With r2SCAN, we obtain for TlWSbO6 (space group Ima2) a calculated lowest direct energy gap with spin–orbit effects of 3.53 eV.
With r²SCAN+rVV10, we obtain for CsCl-type rubidium iodide (space group Pm-3m, No. 221) a calculated lowest direct energy gap with spin–orbit effects of 4.13 eV. Measurements on RbI (rocksalt, Fm-3m) find a band gap of 6.1 eV.